{"formula": "Al4V2O9", "sg": "P-3c1", "xc": "r2SCAN+U", "mean atomic volume [Å3/atom]": 9}
{"formula": "calcium metasilicate-walstromite", "xc": "r2SCAN+rVV10", "mean atomic volume [Å3/atom]": 12, "measured": "volume 12.56 Å³/atom (diffraction)"}
{"formula": "SnPtS2SeTe", "sg": "P1", "xc": "rVV10", "mean atomic volume [Å3/atom]": 24}
{"formula": "Mg4YBa3", "sg": "P4/mmm, tetragonal", "xc": "r2SCAN meta-GGA", "mean atomic volume [Å3/atom]": 38}
{"formula": "Bi2Sc3", "sg": "P4/m, tetragonal", "xc": "r2SCAN+rVV10", "mean atomic volume [Å3/atom]": 26}
{"formula": "CdAlSbTe", "sg": "R3m", "xc": "r2SCAN+rVV10", "mean atomic volume [Å3/atom]": 32}
{"formula": "Heusler Pd2MnGe", "xc": "MACE-MPA-0 (machine-learned potential)", "mean atomic volume [Å3/atom]": 15}
{"formula": "InNiO3", "sg": "Pnma, orthorhombic", "xc": "r2SCAN+U", "mean atomic volume [Å3/atom]": 10}